First-principles data

At the DFT-r2SCAN level, La2RhPdAs2O2 (space group P-4m2) shows a calculated bandgap energy of 0.00 eV.
At the GAM level, Mg3Zn5S5Se3 (space group P3m1) shows a calculated bandgap energy of 1.90 eV.
According to M06-HF, Cd6S5Se (space group C222) has a calculated bandgap energy of 6.57 eV.
According to GW (G0W0@r2SCAN), CaAgPO4 (space group Cmcm) has a calculated bandgap energy of 4.54 eV.
According to DFT-HSE06, TiSn2O6 (space group P42/mnm) has a calculated bandgap energy of 3.58 eV.
According to DFT-r2SCAN, Na4Pd3O8 (space group R-3m) has a calculated bandgap energy of 1.11 eV.
According to DFT-HSE06, CsP2IO8 (space group C2/m) has a calculated bandgap energy of 3.66 eV.
In the lab, BaNb2O6 (C2221) shows a band gap of 3.77 eV (powder, diffuse reflectance). At the DFT-HSE06 level, BaNb2O6 (space group Pbam) shows a calculated bandgap energy of 4.09 eV.
At the DFT-HSE06 level, K2MnS2 (space group Ibam) shows a calculated bandgap energy of 3.64 eV.